Computed values

Q: What does HSE give for trigonal AgZnRuF$_{6}$ (silver zinc ruthenium fluoride) (P$\bar{3}$1c)?
A: The computed band gap is 2.7 eV.

Q: What does GGA-PBEsol give for CoSi (C2/m)?
A: The computed band gap is 0.0 eV.

Q: What does HSE06+D3(BJ) give for monoclinic Nb$_{2}$PtS$_{4}$Se$_{2}$ (C2/m)?
A: The computed band gap is 0.0 eV.

Q: What does r2SCAN+rVV10 give for monoclinic intermetallic Fe$_{2}$Pt$_{3}$Mn (C2/m) (remark: not the ground state)?
A: The computed band gap is 0.0 eV.

Task: estimate the HSE result for monoclinic C$_{7}$H$_{6}$Cl$_{2}$N$_{2}$O (P2$_{1}$/c).
Answer: computed band gap 5.0 eV

Q: What does HSE give for SnGeGa4Se8 (R3m)?
A: The computed band gap is 0.0 eV.

Task: estimate the LDA result for trigonal As$_{3}$Ga$_{2}$NSb$_{2}$ (P3m1).
Answer: computed band gap 0.0 eV

Q: What does rVV10 give for C5H13N3O3 (P-1) (+2% biaxial strain in the (001) plane, other dimensions held)?
A: The computed band gap is 3.5 eV.

Task: estimate the HSE result for trigonal Y$_{2}$MnFeCl$_{2}$ (yttrium manganese iron chloride) (P3m1).
Answer: computed band gap 0.0 eV

Task: estimate the HSE result for K3Ca2USe6 (C2/m).
Answer: computed band gap 2.4 eV

Task: estimate the r²SCAN result for Sc6AgTeSe (P-62m).
Answer: computed band gap 0.0 eV

Task: estimate the TM result for In4As (P-3m1).
Answer: computed band gap 0.0 eV

As measured, GeO2 (rutile, P42/mnm) has a band gap of 4.68 eV (10 K, optical absorption).
Q: What does HSE give for GeO2 (Ama2)?
A: The computed band gap is 5.7 eV.

Q: What does HSE give for orthorhombic BF$_{7}$S (Pnma)?
A: The computed band gap is 7.3 eV.

Task: estimate the HSE result for trigonal TlCaMoCl$_{6}$ (thallium calcium molybdenum chloride) (P$\bar{3}$1c).
Answer: computed band gap 3.7 eV

Task: estimate the LDA result for rhombohedral intermetallic TiW$_{4}$ (R$\bar{3}$m) (cell parameters taken from TiTa$_{4}$).
Answer: computed band gap 0.0 eV